Calculated properties

GaScLa₂O₆ (P2₁/c) | DFT (r2SCAN) | density: 6.46 g/cm³ | energy above competing phases: 9 meV/atom | cohesive energy: 6.57 eV/atom
HgRh₂Ce (Fm-3m) | DFT-PBE | volume: 18.9 Å³ per atom
ordered Cs₀.₅Rb₀.₅I (R-3m) | DFT (r2SCAN) | volume: 54.7 Å³ per atom
SnPdAuIn (P3m1) | DFT-PBE | formation energy: -0.35 eV per atom
half-Heusler PdScSb, temperature: 300 | DFT (r2SCAN) | lattice thermal conductivity in its best direction at 300 K by the Boltzmann equation in r2SCAN: 13.15 W/(m K) | lattice thermal conductivity in its worst direction at 300 K by the Boltzmann equation in r2SCAN: 13.15 W/(m K) | ratio of the best direction's lattice thermal conductivity to the worst's at 300 K by the Boltzmann equation in r2SCAN: 1.00 | mean lattice thermal conductivity with one isotope of each element at 300 K by the Boltzmann equation in r2SCAN: 13.55 W/(m K) | mean width of the phonons, as a share of their frequency, at 300 K by the Boltzmann equation in r2SCAN: 0.5 % | share of the lattice thermal conductivity that is tunnelling between modes at 300 K by the Boltzmann equation in r2SCAN: 0.0 %
CoMnB (P-62m), double counting: fixed, kelvin: 600 | PBEsol+DMFT at 600 K with a fixed double counting, paramagnetic | paramagnet's gap by DMFT: 0.0 eV | paramagnet's largest lasting local moment along one axis by DMFT: 2.4 μB | largest instantaneous local moment along one axis by DMFT: 2.92 μB
Ir₃Cr (P6₃/mmc), without spin polarization | DFT (r2SCAN) | bulk modulus: 363 GPa
Li₂YB₂C (I4/mmm) | DFT-PBEsol | lowest optical phonon at the zone centre (negative if imaginary): 152.5 cm⁻¹ | resistivity from phonons at 300 K (in the basal plane): 27.86 μΩ cm | resistivity from phonons at 300 K (along c): 63.95 μΩ cm | electron-phonon coupling constant λ: 0.518 | electrons' mean free path at 300 K: 5.513 nm
matlockite-type SrFCl (P4/nmm) | SevenNet-l3i5 (machine-learned potential) (remark: without LO-TO splitting) | highest zone-center phonon: 302 cm⁻¹
NbKSiO₅ (Cm) | at 0 K, r2SCAN | largest clamped Pockels coefficient r: 15.31 pm/V | clamped n³r in the best direction: 96.2 pm/V | largest clamped n³r over the permittivity along the field: 9.01 pm/V
ordered Sc₀.₂₅Ga₀.₅Al₀.₂₅N (Cmmm) | DFT-PBEsol | electron effective mass: 0.21 electron masses
WTaTe₄ (C2/m) | r2SCAN+rVV10 | magnetic moment: 0.00 μB per atom
MoFe₂Li₂O₅ (C2/m) | r2SCAN+U | magnetisation: 1.09 T | lead of parallel spins over the best other order: -103 meV per magnetic atom
BAl2As3 (P3m1) | DFT-PBE | volume: 20.4 Å³ per atom
AlIn2GaN4 (Cm) | DFT-PBE (remark: doubtful) | static dielectric constant: 12.3
antifluorite sodium sulphide | DFT-PBEsol | volume: 23.0 Å³ per atom; vs experiment: volume 23.39 Å³/atom (diffraction)
Fe3Ge2Sb (P6/mmm) | DFT-PBE | largest atomic moment: 1.64 μB | magnetisation: 0.00 T | size of the spin polarisation at Fermi level: 0.0 % | lead of parallel spins over the best other order: -22 meV per magnetic atom
indium(I) iodide (Cmcm), pressure: 4 GPa | PET-OMAD-S (machine-learned potential) | shear modulus (Hill average): 15.50 GPa | Young's modulus (Hill average): 41.38 GPa | Poisson's ratio (Hill average): 0.335 | longitudinal speed of sound in a polycrystal: 3.055 km/s | transverse speed of sound in a polycrystal: 1.524 km/s | elastic Debye temperature: 163.7 K
Hf₂CN (R-3m), Ti_Hf, dopant: Ti, 12.5% | DFT (LDA) | density of states within about 0.4 eV of the Fermi level: 0.249 states/eV per atom
B1 cadmium(II) oxide, biaxial ε∥ = +0.75%, (111) plane | DFT-PBEsol | energy relative to the unstrained cell: 0.893 meV/atom | mean in-plane stress, positive in tension: 1.454 GPa
Rh₂LaB (Cmcm) | DFT (r2SCAN) | density: 8.98 g/cm³ | cohesive energy: 6.01 eV/atom | states at Fermi level: 0.18 per eV per atom
PbK₂GeI₆ (Pc) | hybrid DFT (HSE06) | calculated least direct gap: 2.52 eV
B1 potassium hydride | PBEsol+D3 | electron effective mass: 0.47 electron masses
Fe₂Tl₇F₁₁ (P1) | the learned potential PET-OMATPES, at its own relaxed structure and not DFT's | volume in a learned potential, at its own relaxed structure: 18.30 Å³ per atom | formation energy in a learned potential, at its own relaxed structures: -2.023 eV per atom | energy above rivals in a learned potential, at its own relaxed structures: 35 meV per atom